Calculated properties

When NaSnN (P63mc) is calculated with r²SCAN, the r2SCAN Eg w/o SOC is 1.54 eV.

When SnZnCaAs2 (Cmc2_1) is calculated with r²SCAN, the r2SCAN Eg w/o SOC is 0.98 eV.

When VUTlO6 (C2) is calculated with r²SCAN, the r2SCAN Eg w/o SOC is 2.46 eV.

When W2ZnLa2Ba2O12 (R-3) is calculated with r²SCAN, the r2SCAN Eg w/o SOC is 3.65 eV. In experiments on it, the band gap is 3.75 eV (powder, diffuse reflectance).